Computed values

Within MACE-MPA-0 (machine-learned potential), CaCS₃ in No. 167 (remark: doubtful: it relaxed to a cell whose proportions differ from the given one's by over 8%) is found to have a V/N of 23.1 A^3/atom.
Within r²SCAN, NaLaCu2Sb2 in P-6m2 is found to have a V/N of 25.0 A^3/atom.
CaCu2S2 in P-3m1 was studied in r²SCAN, where its V/N equals 17.1 A^3/atom.
Within r2SCAN+rVV10, Li₂CuAs in No. 216 is found to have a V/N of 12.9 A^3/atom.
Within GGA-PBE, CaPt(CN)₂ in No. 74 is found to have a V/N of 16.9 A^3/atom.
CdS in P3m1 was studied in optB86b-vdW, where its V/N equals 24.9 A^3/atom. In the lab, CdS (F-43m) shows a volume of 24.81 Å³/atom (diffraction).
Within GGA-PBE, TiInN2 in P4/mmm (1 + 1 superlattice) is found to have a V/N of 11.6 A^3/atom.
Within GGA-PBE, SiB₅C in No. 12 is found to have a V/N of 8.3 A^3/atom.
Within GGA-PBE, ordered Sn₀.₂₅Si₀.₇₅ in No. 156 (-1% biaxial strain in the (0001) plane) is found to have a V/N of 23.5 A^3/atom.
Within r2SCAN+D4, Bi₂Cd₂S₃I₄ in No. 164 is found to have a V/N of 31.6 A^3/atom.
AgMo₃ in No. 123 was studied in GGA-PBEsol, where its V/N equals 15.7 A^3/atom.
Within PET-OMAD-S (machine-learned potential), LiBeP in No. 129 is found to have a V/N of 12.8 A^3/atom. When it is measured, the volume is 13.15 Å³/atom (diffraction).
Within r2SCAN+rVV10, Pb₄SCl₆ in No. 44 is found to have a V/N of 26.5 A^3/atom.
Lu₂NiPb₂ in No. 12 was studied in r²SCAN, where its V/N equals 23.1 A^3/atom.
ordered ZnSe₀.₅S₀.₅ in No. 115 was studied in r²SCAN, where its V/N equals 21.1 A^3/atom.
NbO2(ClO2) in C2 was studied in r2SCAN+rVV10, where its V/N equals 15.1 A^3/atom.